DFT results

r²SCAN predicts that MgLi<sub>2</sub>SiS<sub>4</sub> in Pnma, No. 62 has a calculated E<sub>gap</sub> of 3.75 eV. GGA-PBEsol predicts that zinc-blende CdSe in F-43m has a calculated E<sub>gap</sub> of 0.47 eV. In the lab, it shows a band gap of 1.7 eV (sphalerite, 300 K, direct). HSE predicts that tetragonal BaYCo2O5 in P4/nmm has a calculated E<sub>gap</sub> of 1.60 eV. GGA-PBEsol gives Ti<sub>2</sub>CSn MAX phase (+2% uniaxial strain along [0001]) a calculated E<sub>gap</sub> of 0.00 eV. r²SCAN predicts that CoNi<sub>2</sub>TeO<sub>6</sub> in R3, No. 146 has a calculated E<sub>gap</sub> of 0.94 eV. GW (G0W0@PBE) gives tetragonal platinous sulfide (at 7.5 GPa) a calculated E<sub>gap</sub> of 0.82 eV. When PtS (P42/mmc) at ambient pressure is measured, the optical gap is 0.8 eV (298 K). r2SCAN+U+rVV10 predicts that FeAu3Cl6 in P-31m has a calculated E<sub>gap</sub> of 0.53 eV. GGA-PBEsol predicts that Al<sub>4</sub>PtCo<sub>2</sub> in Cm, No. 8 (on the lattice of Co2NiAl4) has a calculated E<sub>gap</sub> of 0.00 eV. DD-r2SCANH with spin-orbit coupling predicts that TeO<sub>2</sub> (tellurium(IV) oxide) in Fdd2, No. 43 has a calculated E<sub>gap</sub> of 5.17 eV. As measured, TeO2 (α, P41212) has an optical gap of 3.75 eV. r²SCAN predicts that Al<sub>2</sub>NiS<sub>4</sub> in P-3m1, No. 164 has a calculated E<sub>gap</sub> of 1.28 eV. evGW0 gives MgAg<sub>2</sub>F<sub>4</sub> in I4/mmm, No. 139 a calculated E<sub>gap</sub> of 4.80 eV. HSE gives WMoS4 in P-6m2 a calculated E<sub>gap</sub> of 1.36 eV. Experiment gives WMoS4 (alloy, P63/mmc) a band gap of 1.4 eV (photoluminescence at ambient conditions). HSE gives PdHgCs<sub>2</sub>Cl<sub>6</sub> in I4/mmm, No. 139 a calculated E<sub>gap</sub> of 2.15 eV. HSE predicts that ZnCuYP<sub>2</sub> in P3m1, No. 156 has a calculated E<sub>gap</sub> of 0.49 eV. HSE predicts that ZnCsAs in P6<sub>3</sub>/mmc, No. 194 has a calculated E<sub>gap</sub> of 1.14 eV. vdW-DF3-opt2 predicts that SnNaP in P6<sub>3</sub>mc, No. 186 has a calculated E<sub>gap</sub> of 0.52 eV. Experimentally, it has a band gap of 0.95 eV (powder, diffuse reflectance). GLLB-SC gives rock salt lead monosulfide a calculated E<sub>gap</sub> of 0.95 eV. Experimentally, it has a band gap of 0.42 eV (NaCl type, 300 K, direct). r2SCAN+rVV10 predicts that In<sub>2</sub>AuAgSe<sub>4</sub> in Pc, No. 7 has a calculated E<sub>gap</sub> of 1.18 eV. DD-r2SCANH with spin-orbit coupling predicts that LaSeF (lanthanum fluoroselenide) in P6<sub>3</sub>/mmc, No. 194 has a calculated E<sub>gap</sub> of 2.96 eV. Measurements on it find a band gap of 2.81 eV (powder, diffuse reflectance). r²SCAN predicts that BaNb2WSe6 in P-6 has a calculated E<sub>gap</sub> of 1.23 eV. WC predicts that hcp La in P63/mmc (-2.25% biaxial strain in the (10-10) plane) has a calculated E<sub>gap</sub> of 0.00 eV. Experimentally, unstrained La (fcc, Fm-3m) has a band gap of 0 eV (a metal, no gap). r²SCAN gives CrMoB<sub>4</sub> in R-3m, No. 166 a calculated E<sub>gap</sub> of 0.00 eV. r²SCAN gives monoclinic double perovskite NbScSr<sub>2</sub>O<sub>6</sub> a calculated E<sub>gap</sub> of 3.54 eV. HSE predicts that Ca<sub>2</sub>OF<sub>2</sub> in P-3m1, No. 164 has a calculated E<sub>gap</sub> of 6.35 eV. r2SCAN+rVV10 predicts that CaLi<sub>2</sub>TeI<sub>2</sub> in R3m, No. 160 has a calculated E<sub>gap</sub> of 3.15 eV. HSE gives Ti<sub>3</sub>ZrBa<sub>4</sub>O<sub>12</sub> in R3m, No. 160 a calculated E<sub>gap</sub> of 3.63 eV. optB88-vdW gives HgF<sub>2</sub> (mercury difluoride) in Fm-3m, No. 225 a calculated E<sub>gap</sub> of 0.91 eV. HSE gives AlNaK<sub>2</sub>P<sub>2</sub> in Ibam, No. 72 a calculated E<sub>gap</sub> of 2.45 eV. PBEsol0 gives CuPt-ordered GaInAs<sub>2</sub> (-1.5% biaxial strain in the (0001) plane) a calculated E<sub>gap</sub> of 0.75 eV. In experiments on unstrained Ga0.5In0.5As (alloy, F-43m), the band gap is 0.75 eV. HSE gives Mg2Hg3(AsO4)2 in P-1 a calculated E<sub>gap</sub> of 1.94 eV. GGA-PBEsol gives Pb<sub>3</sub>La in Pm-3m, No. 221 a calculated E<sub>gap</sub> of 0.00 eV. Experiment gives it a band gap of 0 eV (a metal, no gap). r²SCAN predicts that Pt<sub>2</sub>LaSrSi<sub>2</sub> in P-6m2, No. 187 has a calculated E<sub>gap</sub> of 0.00 eV.